{"formula": "LaAuSb", "sg": "P63/mmc", "xc": "r2SCAN", "density [g/cm³]": 9.34, "energy above competing phases [meV/atom]": -3, "cohesive energy [eV/atom]": 4.42, "states at Fermi level [per eV per atom]": 0.04}
{"formula": "ordered Cs0.2K0.8Br", "sg": "Pmma", "xc": "r2SCAN", "density [g/cm³]": 2.51, "cohesive energy [eV/atom]": 3.00}
{"formula": "zinc selenide", "sg": "P4/nmm", "measured": "ZnSe (F-43m): volume 22.55 Å³/atom (diffraction)", "xc": "HSE06+D3", "volume [Å³ per atom]": 20.9}
{"formula": "Ca3PbS4", "sg": "Pm-3m", "xc": "PBEsol", "density [g/cm³]": 4.049, "mean distance to the nearest neighbour [Å]": 2.859, "lattice constant a [Å]": 5.717, "mean distance from Ca to its 6 nearest neighbours [Å]": 2.859, "mean distance from Pb to its 6 nearest neighbours [Å]": 2.859}
{"formula": "Ti3NbCN3", "sg": "P4mm", "case": "lattice parameters set to Ti3HfCN3 values", "xc": "r²SCAN+SOC", "density of states within about 0.2 eV of the Fermi level [states/eV per atom]": 0.411}
{"formula": "Hf3ScN4", "sg": "Pm-3m", "xc": "PET-OMAD-S (machine-learned potential)", "bulk modulus [GPa]": 242}
{"formula": "Mg8PdPb4", "sg": "Pm-3m", "xc": "r2SCAN", "density [g/cm³]": 5.87, "energy above competing phases [meV/atom]": 53, "cohesive energy [eV/atom]": 2.43, "states at Fermi level [per eV per atom]": 0.26}
{"formula": "Li2ZrN2", "sg": "P-3m1", "xc": "PBEsol", "bulk modulus [GPa]": 140}